First-principles data

Task: estimate the r²SCAN result for Ag1 Zn1 in Fd-3m, No. 227.
Answer: mean atomic volume 15.8 Å³ per atom
Experimentally, Ag1 Zn1 (Pm-3m) has a volume of 15.72 Å³/atom (diffraction).

Task: estimate the PET-OMAD-S (machine-learned potential) result for antiperovskite La3InN.
Answer: mean atomic volume 26.5 Å³ per atom
Measurements on it find a volume of 26.96 Å³/atom (diffraction).

Task: estimate the r²SCAN result for Co2 Mo1 Ru1 in P4/mmm, No. 123.
Answer: mean atomic volume 12.2 Å³ per atom

Q: What does PET-OMAD-S (machine-learned potential) give for F1 I3 Na4 in Pm-3m, No. 221?
A: The mean atomic volume is 29.3 Å³ per atom.